Computed values

bcc argon
functional: HSE06+D3
calculated direct band gap: 10.16 eV
experimental value: Ar (Fm-3m): optical gap 12.06 eV (n=1 exciton in vacuum-ultraviolet absorption)

monoclinic C2H6CuISe (P2_1/c)
functional: r2SCAN+rVV10
electric field gradient (EFG) V_zz at iodine nuclei: 28.9 ×10²¹ V/m²
η of the EFG at I: 0.71
magnitude of e²qQ/h at the I site: 480 MHz
highest pure quadrupole resonance frequency of iodine: 133 MHz

CrRh2Ir (P4/mmm)
functional: r2SCAN meta-GGA
ħω_p: 6.76 eV
rms band velocity at the Fermi level: 5.03 ×10⁵ m/s
figure of merit ρ_0λ: 6.01 ×10⁻¹⁶ Ω m²
minimum plasma frequency: 6.75 eV
plasma frequency along the direction where it is highest: 6.77 eV
ρλ along the most favorable axis: 5.99 ×10⁻¹⁶ Ω m²

tetragonal digallium tritelluride (Ga2Te3) (I4_1md)
functional: r2SCAN+rVV10
distance to the convex hull: 32 meV/atom
cohesive energy per atom: 3.06 eV atom⁻¹
density: 5.01 g/cc
formation energy E_f calculated with spin–orbit coupling (SOC): -0.343 eV atom⁻¹
experimental value: Ga2Te3 (F-43m): cohesive energy 3.04 eV per atom (heats of formation), formation enthalpy -199 kJ/mol (298 K, calorimetry); Ga2Te3 (zinc blende, F-43m): density 5.57 g/cm³

hafnon (hafnium orthosilicate), missing O atom complexed with a missing O atom (v_{O}–v_{O})
functional: PBE0
(4+/2+) defect level above the top of the valence band: 3.69 eV
(2+/+) defect level above the top of the valence band: 3.78 eV
(+/0) defect level above the top of the valence band: 4.48 eV
(0/2−) defect level above the top of the valence band: 6.52 eV
(2−/3−) defect level above the top of the valence band: 7.00 eV
(3−/4−) defect level above the top of the valence band: 7.26 eV

tetragonal vanadium chromium sulfide (V4CrS4) (I4/m)
functional: PBEsol+DMFT
highest long-lived on-site d-electron moment in the paramagnetic (PM) phase: 0.330 μB
largest instantaneous d-shell magnetic moment: 1.886 μB
quasiparticle mass enhancement: 1.329

zirconium tin carbide MAX phase
functional: r2SCAN+rVV10
W_adh with MgO(001) (DFT, r²SCAN+rVV10): 1.18 J m-2
wetting ratio with the (001) surface of MgO calculated using r2SCAN with rVV10 nonlocal correlation: 0.27

WC-type zirconium monosulfide, +1% biaxial strain in the (10-10) plane
functional: HSE06 hybrid DFT
lowest zone-center optical phonon frequency (negative if imaginary): 307.4 1/cm

monoclinic Ac2LiO6Sb (C2/m)
functional: r2SCAN shifted to the HSE06 gap
zero-frequency electronic refractive index: 1.98
ion-clamped dielectric constant: 3.91
n at 589 nm: 2.01
long-wavelength refractive-index anisotropy: 0.023
Δn at 589 nm: 0.024
Abbe coefficient: 50

amorphous silicon lanthanum aluminum oxynitride (Si0.61La0.34Al0.05O1.335N0.313)
functional: r2SCAN+rVV10
remark: a learned potential made the glass; this method failed its lab check; its conductivities tend to be low
AF thermal conductivity at 300 K: 0.679 W m-1 K-1
heat diffusivity at 300 K: 0.341 mm²/s

orthorhombic indium aluminum antimonide (InAlSb2) (Pmmn)
functional: HSE06 hybrid DFT
remark: doubtful: it relaxed to a cell whose proportions differ from the given one's by over 8%; without LO-TO splitting
top zone-centre optical mode: 229 1/cm

Cs2TlCuBr5 (Cmc21)
functional: r2SCAN+U+rVV10
occupied Cu 3d band center relative to the valence band maximum: -1.54 eV
4p orbital population per Br atom (occupied states): 5.5
occupied Br 4p band center relative to the valence band maximum: -2.06 eV

monoclinic potassium gold(III) chloride (KAuCl4) (P2_1/c)
functional: HSE06 hybrid DFT
calculated direct band gap: 2.56 eV
bandgap calculated with spin–orbit coupling (SOC): 2.59 eV
calculated lowest direct bandgap including spin-orbit interaction: 2.59 eV

rhombohedral Ba-Sr-Zn compound Ba2Sr2Zn3 (R-3m)
functional: r2SCAN meta-GGA
bare Drude plasma energy: 2.72 eV
smallest principal value of unscreened ħω_p: 2.62 eV
lowest plasmon energy ħω_pl: 8.67 eV
quasi-static Q_LSPR (−ε_1/ε_2) at 633 nm: 0.42
total solar absorptance of an opaque surface: 40 %
daylight transmission at 10 nm thickness: 42 %

monoclinic AsNaSe3Zn (P2_1/m)
functional: HSE06 hybrid DFT
calculated direct band gap: 1.98 eV
bandgap calculated with spin–orbit coupling (SOC): 1.70 eV

MnFe4SiB2 (I4/mcm)
functional: r2SCAN meta-GGA
450 nm reflectance: 50 %
550 nm reflectance: 54 %
633 nm reflectance: 56 %
650 nm reflectance: 57 %

N-terminated diamond(100) contacted by Rh2Sn
functional: r2SCAN with HSE06 band edges
remark: this method failed its lab check
electron injection barrier: 3.48 eV
hole injection barrier: 1.82 eV

orthorhombic strontium copper phosphide (Sr2Cu3P4) (Ibam)
functional: r2SCAN meta-GGA
450 nm reflectance: 41 %
550 nm reflectance: 37 %
633 nm reflectance: 35 %
650 nm reflectance: 34 %

monoclinic O7Sb2Te2 (C2/m)
functional: r2SCAN+rVV10
electric field gradient (EFG) V_zz at antimony nuclei: -40.1 ×10²¹ V/m²
η of the EFG at Sb: 0.34
magnitude of e²qQ/h at the Sb site: 527 MHz
highest pure quadrupole resonance frequency of antimony: 155 MHz
electric field gradient (EFG) V_zz at tellurium nuclei: -50.0 ×10²¹ V/m²
η of the EFG at Te: 0.62

orthorhombic Ba-Sr-Sn compound BaSr3Sn2 (Pmc2_1), valence-band holes
functional: r2SCAN+SOC
remark: The undoped crystal's own electrons and holes change the coefficient by 10 μV/K or more up to 10¹⁹ per cm³ at 600 K and up to 10²⁰ at 900 K, and the second set's often at heavier doping and lower temperature too. Those values, of which some even have their sign reversed, hang on the gap, and on giving electrons and holes the same relaxation time. r2SCAN usually makes a gap too narrow
S (600 K, doping 1e+18 cm⁻³): 133 μV K⁻¹
S (600 K, doping 1e+19 cm⁻³): 390 μV K⁻¹
S (600 K, doping 1e+20 cm⁻³): 214 μV K⁻¹
S (600 K, doping 1e+21 cm⁻³): 69 μV K⁻¹

AlAs0.6875Sb0.3125/GaP0.3125Sb0.6875 on AlAs0.5625Sb0.4375(001)
functional: HSE06+SOC
valence band step from GaP0.3125Sb0.6875 to AlAs0.6875Sb0.3125: -0.602 eV
calculated band gap of AlAs0.6875Sb0.3125: 1.524 eV

BaSrGe2N4 (I-4)
functional: r2SCAN meta-GGA
C33: 121.4 GPa
C44: 64.91 GPa
Poisson's ratio (Voigt–Reuss–Hill average): 0.302
aggregate compressional wave velocity V_P: 5.709 km s⁻¹
S-wave velocity of the polycrystalline material: 3.041 km s⁻¹
Debye temperature from elastic constants: 408.9 K

triclinic C4H18N2O9P2 (P-1)
functional: r2SCAN+rVV10
2p orbital population per O atom (occupied states): 5.0
occupied O 2p band center relative to the valence band maximum: -2.85 eV
2p orbital population per N atom (occupied states): 3.9
occupied N 2p band center relative to the valence band maximum: -6.39 eV

α-Li3N(10-10)/rhombohedral lanthanum aluminate (01-12) stack
functional: r2SCAN+rVV10
d_min (film–substrate): 1.83 Å

NiSi2 (Fm-3m)
functional: r2SCAN, with independent particles
film k at 193 nm: 2.76
193 nm refractive index (RI) of the film: 1.95

orthorhombic BH3Se (Pmc2_1)
functional: r2SCAN+rVV10
effective hole mass along the crystallographic c axis: 0.83 mₑ
hole effective mass along [100]: 3.0 mₑ
b-axis hole mass m_h,b: 29 mₑ

ruthenium(0001) deposited on carbon(111) (diamond structure)
functional: r2SCAN+rVV10 with HSE06 band edges
electron injection barrier: 4.00 eV

URuAsO (P4/nmm)
functional: HSE06 hybrid DFT
calculated band gap E_g: 0.00 eV

CaTi2O4-type magnesium chromite
functional: r2SCAN+SOC
orbital contribution to the Cr magnetic moment with spins oriented along the c axis: -0.025 μB

cubic Y-Pt-Pd-In compound YPtPdIn (F-43m)
functional: WC
D(E) averaged from about 0.2 eV below to about 0.2 eV above E_F: 0.479 states/eV per atom
Fermi-surface average of v_F: 7.087 10⁵ m/s

trigonal In2S3TeZn (P3m1), orbitals: In S Te Zn
functional: r2SCAN+rVV10
monolayer ionization potential: 4.745 eV
vacuum level difference across the freestanding monolayer: 1.83 eV
calculated bandgap difference ΔE_g (isolated layer minus bulk crystal): 0.00 eV
areal magnetization of an isolated monolayer: 0 μB per nm²
layer exfoliation energy: 25.1 meV Å⁻²

monoclinic O9Sb2Sr4 (P2_1/c)
functional: r2SCAN meta-GGA
distance between the nearest antimony and oxygen atoms: 1.91 Å
distance between the nearest strontium and oxygen atoms: 2.36 Å